| Compound | Symmetry | Case | experiment | Functional | Bulk elastic modulus [GPa] |
|---|---|---|---|---|---|
| ScPd2Ga | Fm-3m | - | - | PBEsol | 147 |
| CuMgPdSn | #216 | - | - | LDA | 121 |
| ThRu$_3$Si$_2$ | #191 | - | - | PET-OMat-S (machine-learned potential) | 194 |
| cubic RuTe$_2$ | - | - | - | PBEsol | 131 |
| YAuGa | #194 | - | - | PBEsol | 98 |
| CsK$_2$Au$_3$Bi$_2$ | #166 | - | - | r²SCAN+rVV10 | 23 |
| BaAlGeH | #156 | - | - | PET-OMAD-S (machine-learned potential) | 47 |
| WC-type MoP | - | at 4 GPa | MoP (WC-type hexagonal, P-6m2): bulk modulus 213 GPa (powder, 300 K, high-pressure synchrotron XRD) | PET-OMAD-S (machine-learned potential) | 237 |
| zabuyelite (Li2CO3) | C2/c | - | bulk modulus 31.5 GPa (powder, high-pressure neutron diffraction) | r2SCAN | 60 |
| NbRuPtTi | #99 | - | - | PBEsol | 234 |
| Ta3Ir | Pm-3n | - | - | r2SCAN | 260 |
| HfNi$_2$Si$_2$ | #139 | - | - | r2SCAN | 190 |
| Cs$_2$SiAs$_2$ | #72 | - | - | r2SCAN | 18 |
| ScInGaN3 | P3m1 | - | - | PBEsol | 204 |
| Lu$_3$ZnP$_3$S | #160 | - | - | r²SCAN+rVV10 | 90 |
| altaite (PbTe) | - | - | bulk modulus 39.76 GPa (NaCl-type, 298 K, adiabatic) | PBEsol | 45 |